Compound  Space group  Case  Method  Remark  Result  experiment
vanadium dioxide fluoride  P3_1, #144  -  r2SCAN shifted to the HSE06 gap  -  RI at 589 nm (polarization ⊥ c) 2.26; c-axis refractive index at 589 nm 2.49  -
BaMg2Si2  I4/mmm, #139  -  hybrid DFT (HSE06)  -  average DOS within approximately ±0.2 eV of the Fermi level 0.126 states/eV per atom  -
AuZn2Ga  P4/mmm  -  PET-MAD-S 1.6 (machine-learned potential)  -  single-crystal elastic constant C11 73.59 GPa; single-crystal elastic constant C12 77.59 GPa; single-crystal elastic constant C13 76.14 GPa; single-crystal elastic constant C33 209.1 GPa; single-crystal elastic constant C44 39.49 GPa  -
barium fluorogermanate  R-3m, #166  Ge-site Cr  DD-RSH-CAM  -  (2+/+) CTL above the VBM 1.19 eV; (2+/+) CTL below the CBM 11.70 eV; (+/0) CTL above the VBM 2.27 eV; (+/0) CTL below the CBM 10.62 eV; (0/-) CTL above the VBM 5.43 eV; (0/-) CTL below the CBM 7.46 eV  -
H4Mg3O5  P-3m1, #164  -  hybrid DFT (HSE06)  -  calculated band-gap energy 5.84 eV  -
Fr2PdTe2  Immm  -  r2SCAN+rVV10  -  effective mass of electrons 0.70 mₑ  -
LaMnP2  R-3m, #166  using the LaTiP2 cell parameters  SCAN+rVV10  -  average DOS within approximately ±0.2 eV of the Fermi level 0.630 states/eV per atom; mean magnitude of the group velocity on the Fermi surface 4.690 10⁵ m/s; degree of spin polarisation around E_F 61.66 %; largest on-site spin moment 3.757 Bohr magnetons  -
CmPN3  P2_1, #4  -  DFT (r2SCAN)  -  principal EFG component V_zz at the P site 1.70 ×10²¹ V/m²; asymmetry parameter of the electric field gradient at P 0.27  -
K3LuO9Si3  Pmn2_1, #31  -  DFT (r2SCAN)  -  closest Si–O contact distance 1.60 Å; closest Lu–O contact distance 2.15 Å; closest K–O contact distance 2.63 Å  -
MnP2V  Pmc2_1, #26  -  DFT (r2SCAN)  -  average partial charge on vanadium by Bader partitioning 1.21 e; average partial charge on manganese by Bader partitioning 0.86 e; average partial charge on phosphorus by Bader partitioning -1.03 e  -
P63/mmc Nb2AlC(10-10) on P-1 Fe3Al2Si3(001)  -  -  r2SCAN+rVV10 with HSE06 band edges  this method failed a lab check: a barrier's change between two metals on one substrate  barrier height Φ_Bn 0.793 eV; barrier height Φ_Bp 0.211 eV  -
C24H23NO5S  P1, #1  -  r2SCAN+rVV10 shifted to the HSE06 gap  -  n(589 nm) at 43° from the a axis 1.62; index of refraction at 41° to the b-axis for a wavelength of 589 nm 1.88; refractive index (589 nm, 32° from c) 1.98  -
Bi3GaIn4  C2/m, #12  -  r2SCAN+rVV10  -  Drude plasma frequency 6.52 eV; rms band velocity at the Fermi level 10.2 ×10⁵ m/s; interconnect figure of merit ρλ 12.8 ×10⁻¹⁶ Ω m²; ħω_p,min 5.18 eV; max. plasma freq. 7.47 eV; ρλ product along the best axis 10.2 ×10⁻¹⁶ Ω m²  -
SrCaAuBi  F-43m  (111) surface, ending in half a plane of Au over Sr, from the bulk band edges  hybrid DFT (HSE06)  -  surface ionization potential (IP) 2.72 eV  -
amorphous Mo31W19Si10B40  -  -  DFT (r2SCAN)  a learned potential made the glass  harmonic vibrational heat capacity per unit mass at 500 K 0.314 kJ/(kg K); harmonic vibrational heat capacity per unit mass at 600 K 0.323 kJ/(kg K)  -
BaCa4Te5  C2/m, #12  -  r2SCAN+rVV10  -  closest Ca–Te contact distance 3.15 Å; closest Ba–Te contact distance 3.38 Å  -
Al10MgO16  R3m, #160  -  GW (G0W0 from r2SCAN)  -  calculated band-gap energy 8.17 eV  -
Ruddlesden-Popper Fe2O6Sr3  I4/mmm, #139  interstitial O  r2SCAN+U  -  relaxation volume Ω_rel of an interstitial oxygen atom 0.4 Å3; ΔM_tot of the cell on adding one O atom 0.97 Bohr magnetons; magnitude of the volume change on inserting one O atom 0.36 Å3  -
Nd2O5PdPt  P4_2/m, #84  -  DFT (r2SCAN)  -  modulus of rigidity (G) 61 GPa; elastic modulus 162 GPa  -
CsMoO8P2  P2_1/c, #14  -  r2SCAN+U  -  average volume per atom 15.4 Å^3/atom  volume 15.10 Å³/atom (diffraction)
thallium bismuth ditelluride  R-3m, #166  Tl-on-Bi antisite  r2SCAN+rVV10 with HSE06 band edges  further charges may be stable  (0/-) CTL above the VBM 0.06 eV; (0/-) CTL below the CBM 0.61 eV; (-/2-) CTL above the VBM 0.06 eV; (-/2-) CTL below the CBM 0.61 eV  -
GeSn2Te3  Immm, #71  119Sn Mössbauer effect  r2SCAN+rVV10  -  isomer shift at Sn nuclei (CaSnO3 or SnO2 standard) 3.44 mm/s; Mössbauer quadrupole splitting of tin 0.09 mm/s; principal EFG component V_zz at the Sn site -1.03 ×10²¹ V/m²; asymmetry parameter of the electric field gradient at Sn 0.03  -
Yb4(AsO2)2(AsO3)(AsO4)  P1  -  DFT (r2SCAN)  -  calculated band-gap energy 0.00 eV  -
3R-MoSe2  R3m  O on Se's site, site 3a at 0 0 0.25, in the growth that favours it most  r2SCAN+rVV10 with HSE06 band edges  -  defect formation energy at the valence band maximum (q = 0) 0.61 eV  -
AuBiC2Hf4  P-6m2, #187  -  DFT (r2SCAN)  -  principal EFG component V_zz at the Bi site -49.9 ×10²¹ V/m²; asymmetry parameter of the electric field gradient at Bi 0.00; Bi quadrupolar coupling constant C_Q (absolute value) 509 MHz; highest-frequency Bi NQR line 84.9 MHz  -
Ag15Nb2V3S20  P-42m  -  r2SCAN+rVV10  -  modulus of rigidity (G) 9.9 GPa; elastic modulus 26.6 GPa; Poisson ratio (ν) 0.34; ρ_calc 4.10 g/cm³; bulk modulus under hydrostatic loading 26.9 GPa; universal anisotropic index 2.5  -
CaNi4Sn2  I4/mcm, #140  -  DFT (r2SCAN)  -  nickel 3d occupation number per atom 9.0; DOS-weighted average of E − E_F over occupied Ni 3d states -1.72 eV; tin 5s occupation number per atom 1.5; DOS-weighted average of E − E_F over occupied Sn 5s states -8.23 eV; tin 5p occupation number per atom 3.3; DOS-weighted average of E − E_F over occupied Sn 5p states -3.55 eV  -
AlBa3O9Sn2  P-3m1, #164  -  DFT (r2SCAN)  -  average partial charge on barium by Bader partitioning 1.57 e; average partial charge on aluminum by Bader partitioning 2.60 e; average partial charge on tin by Bader partitioning 2.57 e; average partial charge on oxygen by Bader partitioning -1.38 e  -
SrMg2In  P4/nmm  -  DFT (r2SCAN)  -  ε′(633 nm) -10; imaginary part of the relative permittivity at 633 nm 21  -
BiGaMg2O6  R3, #146  conduction-band electrons  r2SCAN + spin-orbit coupling  -  Seebeck coefficient S at T = 900 K and doping concentration 1e+18 cm⁻³ -518 μV/K; Seebeck coefficient S at T = 900 K and doping concentration 1e+19 cm⁻³ -322 μV/K; Seebeck coefficient S at T = 900 K and doping concentration 1e+20 cm⁻³ -146 μV/K  -
AgCdCuGeSe4  I-4, #82  -  r2SCAN+rVV10 with HSE06 band edges  only lower bounds  p-type doping limit above the VBM 0.33 eV; depth of the n-type pinning level below E_C 0.15 eV  -
Pd3SSeTl2  R3m, #160  -  hybrid DFT (HSE06)  -  single-crystal elastic constant C33 76.62 GPa; single-crystal elastic constant C44 16.53 GPa; Poisson's ratio ν_H in the Hill approximation 0.411; v_L (polycrystal) 2.683 km s⁻¹; S-wave velocity of the polycrystalline material 1.040 km s⁻¹; Debye characteristic temperature from elastic data 128.0 K  -